Computed values

L12-ordered CrPt$_{3}$ by r2SCAN+D3 → spin moment of Cr 3.04 μB, spin moment of Pt 0.06 μB [experiment: ordered moment = 2.88 μB (for Cr, polarized neutron diffraction), ordered moment = 0.27 μB (Cu3Au (L1_2) type, for Pt, 298 K, antiparallel to Cr moment, neutron diffraction)]